We ran r2SCAN+U+rVV10 on WLi2Cl6 in R-3, #148 and found that its volume is 21.5 Å³/atom.

We ran r2SCAN+U on BaCrAsO6 in P312 and found that its volume is 13.6 Å³/atom.

When HfPd14Zn in P4/mmm is calculated with r2SCAN, the volume is 15.1 Å³/atom.

We ran vdW-DF2 on Ga2Pd2ScLa in P-3m1, #164 and found that its volume is 21.9 Å³/atom.

When Al3Rh5 in Cmmm, #65 is calculated with CHGNet 0.3.0 (machine-learned potential), the volume is 13.9 Å³/atom.

We ran PET-OMat-S+D3(BJ) (machine-learned potential) on lithium peroxide (LiO) in C2/m, #12 (-2.4% uniaxial strain along [010]) and found that its volume is 8.6 Å³/atom. In experiments on unstrained LiO (P63/mmc), the volume is 8.47 Å³/atom (diffraction).

We ran r2SCAN on PdCdMgO4 in Imma, #74 and found that its volume is 12.0 Å³/atom.

When MnP-type zirconium monotelluride in Pnma, #62 is calculated with PBEsol, the volume is 23.8 Å³/atom. Experimentally, it has a volume of 24.20 Å³/atom (293 K, diffraction).

We ran r2SCAN on In2BaO4 in P21/m, #11 and found that its volume is 15.7 Å³/atom. When In2BaO4 (P21/c) is measured, the volume is 14.68 Å³/atom (diffraction).

We ran r2SCAN on Zn2MgSb2 in P-3m1, #164 and found that its volume is 23.4 Å³/atom.

When CoSr2LiN2 in P42/mnm, #136 is calculated with r2SCAN, the volume is 17.7 Å³/atom.

We ran r2SCAN on HfAgCu4 in F-43m and found that its volume is 13.7 Å³/atom.